Calculated properties

Compound & Symmetry & Functional & Mean atomic volume [Å3/atom] & experimental value \\
\hline
Rb2Ni2PtS4 & Fmmm & r2SCAN & 23 & - \\
Li3PSe4 (lithium tetraselenophosphate) & P-43m & r2SCAN & 30 & - \\
L11 CoPt & R-3m & r2SCAN & 13 & CoPt (P4/mmm): volume = 13.34 Å³/atom (diffraction) \\
Mn5Co6Ge & Immm & r2SCAN & 11 & - \\